| Crystal | Symmetry | Case | Method | Incompressibility [GPa] | measured |
|---|---|---|---|---|---|
| Ruddlesden-Popper Sr2TiO4 | I4/mmm | - | r²SCAN+rVV10 | 144 | - |
| RbLaS2 | R-3m, No. 166 | - | PET-OMAD-S (machine-learned potential) | 33 | - |
| rhombohedral KO$_{3}$Br | R3m | - | DFT-PBEsol | 21 | bulk modulus 18.8 GPa (powder, high-pressure X-ray diffraction) |
| TaWMoAs3 | P3m1 | - | DFT-PBEsol | 201 | - |
| tetragonal CdHgS$_{2}$ | P$\bar{4}$m2 | - | PET-OMAD-S (machine-learned potential) | 59 | - |
| tetragonal B$_{3}$N$_{2}$P | I$\bar{4}$m2 | (100) in-plane biaxial strain of -1% | DFT-PBEsol | 292 | - |
| C15 CaNi$_{2}$ | - | - | DFT-PBEsol | 104 | - |
| CsCl-type MgRh | Pm$\bar{3}$m | - | DFT-PBEsol | 129 | - |
| monoclinic Pd$_{2}$Sb$_{2}$TeSe | P2$_{1}$ | - | PET-MAD-S 1.6 (machine-learned potential) | 76 | - |
| GdPdZn | P-62m | - | DFT-PBE | 83 | - |
| triclinic Fe$_{4}$B$_{6}$O$_{13}$ | P1 | - | r²SCAN+U | 83 | - |
| tetragonal TaIr$_{7}$ | P4/mmm | - | DFT-r2SCAN | 361 | - |
| InAl2P2As | I-4m2 | - | GFN1-xTB (tight binding) | 69 | - |
| LiZnN | F-43m | - | r²SCAN+rVV10 | 132 | - |
| rutile GeO2 | P42/mnm | at 12 GPa | DFT-PBEsol | 291 | GeO2 (argutite, P42/mnm) at ambient pressure: bulk modulus 258 GPa (isothermal) |
| hexagonal ZnTe | P6$_{3}$mc | - | PET-OMAD-S (machine-learned potential) | 48 | ZnTe (F-43m): bulk modulus 51 GPa |